First-principles data

Task: estimate the r²SCAN result for La3Mn2Fe2Si4 (space group I-4m2).
Answer: calculated energy band gap 0.00 eV

Q: What does r²SCAN give for Li4Ca3(CO3)5 (space group R32)?
A: The calculated energy band gap is 5.06 eV.

Q: What does PBE give for ZnCd3Te4 (space group P-43m)?
A: The calculated energy band gap is 0.70 eV.

Q: What does HSE06 give for Bi2InO3I3 (space group Pmmn)?
A: The calculated energy band gap is 1.86 eV.

Task: estimate the PBE result for RuNiCu (space group I4mm).
Answer: calculated energy band gap 0.00 eV

Task: estimate the r²SCAN result for LaBC5 (space group Amm2).
Answer: calculated energy band gap 0.00 eV

Task: estimate the HSE03 result for a free-standing 2D crystal of Hf2N2ClBr (space group R3m) (N = 3 layers).
Answer: calculated energy band gap 2.37 eV

Q: What does HSE06 give for CsGeVO4 (space group P3m1)?
A: The calculated energy band gap is 3.75 eV.

Task: estimate the HSE06@PBE result for Hf2N2S (space group P-3m1) (under 6 GPa pressure).
Answer: calculated energy band gap 1.86 eV

Task: estimate the PBEsol result for alpha-cesium tin triiodide (remark: doubtful: the gap is so narrow that the bands may be crossed or inverted).
Answer: calculated energy band gap 0.14 eV

Q: What does PBEsol give for Ca5Pd3Sb2 (space group R-3m)?
A: The calculated energy band gap is 0.00 eV.

Task: estimate the HSE06 result for ordered Ga2Se2.5S0.5 (space group P1).
Answer: calculated energy band gap 2.18 eV

Q: What does PBEsol give for a free-standing 2D crystal of bismuth(III) sulfide (using the Bi2Se3 cell parameters)?
A: The calculated energy band gap is 0.76 eV.

Task: estimate the HSE06 result for Sr3Br2F4 (space group I4/mmm).
Answer: calculated energy band gap 6.28 eV

Task: estimate the HSE06 result for LaVF7 (space group Pmmn).
Answer: calculated energy band gap 3.44 eV

Q: What does PBEsol give for ordered Zr0.75Ti0.25O2 (space group C222)?
A: The calculated energy band gap is 2.95 eV.

Q: What does HSE06 give for LiAuS (space group Cmcm)?
A: The calculated energy band gap is 2.31 eV.

Task: estimate the LDA result for rock-salt lithium chloride (space group Fm-3m).
Answer: calculated energy band gap 6.73 eV
As measured, it has a band gap of 9.4 eV (rock salt, mostly low-temperature values).

Q: What does HSE06 give for iron(III) tantalate (space group P-42_1m)?
A: The calculated energy band gap is 3.65 eV.

Q: What does r²SCAN give for orthorhombic ruthenium ditelluride?
A: The calculated energy band gap is 0.52 eV.
As measured, RuTe2 (phase not stated) has a band gap of 0.25 eV.

Q: What does HSE06 give for inverse perovskite LiSrF3?
A: The calculated energy band gap is 9.51 eV.

Q: What does r²SCAN give for CaPt2Cd (space group I4/mmm)?
A: The calculated energy band gap is 0.00 eV.

Task: estimate the r2SCAN+rVV10 result for ZrTaTe6 (space group P-1).
Answer: calculated energy band gap 0.00 eV

Task: estimate the HSE06 result for Ba2BiTaO6 (space group R-3).
Answer: calculated energy band gap 3.61 eV
In experiments on Ba2BiTaO6 (R-3), the band gap is 3.2 eV (film, 40 nm, optical absorption).

Task: estimate the HSE06 result for Ti2InN MAX phase.
Answer: calculated energy band gap 0.00 eV
Measurements on Ti2InN (P63/mmc) find a band gap of 0 eV (Cr2AlC type, a metal, no gap).

Task: estimate the HSE06@PBE result for the (100) face of yttrium niobate (space group P2_1) (5.1-Å-thick slab).
Answer: calculated energy band gap 4.54 eV
Experiment gives bulk YNbO4 (C2/c) a band gap of 4.1 eV (powder, absorption edge and luminescence excitation).

Task: estimate the HSE06@PBE result for zircon (ZrSiO4).
Answer: calculated energy band gap 6.89 eV
When ZrSiO4 (I41/amd) is measured, the band gap is 6.5 eV (body-centred tetragonal, approximate).

Q: What does HSE06 give for LiLu2CuSe4 (space group P2_1/m)?
A: The calculated energy band gap is 2.42 eV.

Task: estimate the GW (G0W0@PBE) result for YScGaN3 (space group P3m1) (-2.25% biaxial strain in the (0001) plane).
Answer: calculated energy band gap 1.40 eV

Q: What does r2SCANh give for KAu3S2 (space group P-3m1)?
A: The calculated energy band gap is 2.58 eV.

Q: What does PBEsol give for EuPd2 (space group Fd-3m)?
A: The calculated energy band gap is 0.00 eV.

Q: What does r2SCAN+rVV10 give for Au4Sn5 (space group R3m)?
A: The calculated energy band gap is 0.00 eV.